Laboratory data

P3Pb5ClO12 (P63/m, 42 atoms per cell, diffraction) by measurement -> unit cell volume 635.8 Å³
ErMn2Ge2 (CeAl2Ga2 type, I4/mmm, 10 atoms per cell) by measurement -> unit cell volume 171.5 Å³